First-principles data

With PET-MAD-S 1.6 (machine-learned potential), we obtain for L11 CuPt (+3% biaxial (0001) strain at constant perpendicular cell length) a lowest optical phonon at the zone centre (negative if imaginary) of 111.7 cm⁻¹.
In the lab, O4TaY (P2/c) shows an optical gap of 5.1 eV (at an unstated temperature, from absorption and luminescence, on a powder). Calculations on O₄TaY (space group P4̄m2) with HSE06 yield a computed band gap of 3.91 eV.